Task: estimate the r²SCAN+rVV10 result for tetragonal LiYF4.
Answer: K0 91 GPa
Experiment gives LiYF4 (I41/a) a bulk modulus of 81 GPa (Voigt average of ultrasonic elastic constants).

Q: What does r2SCAN give for ZrRh6Si3P (P-6m2, No. 187)?
A: The K0 is 236 GPa.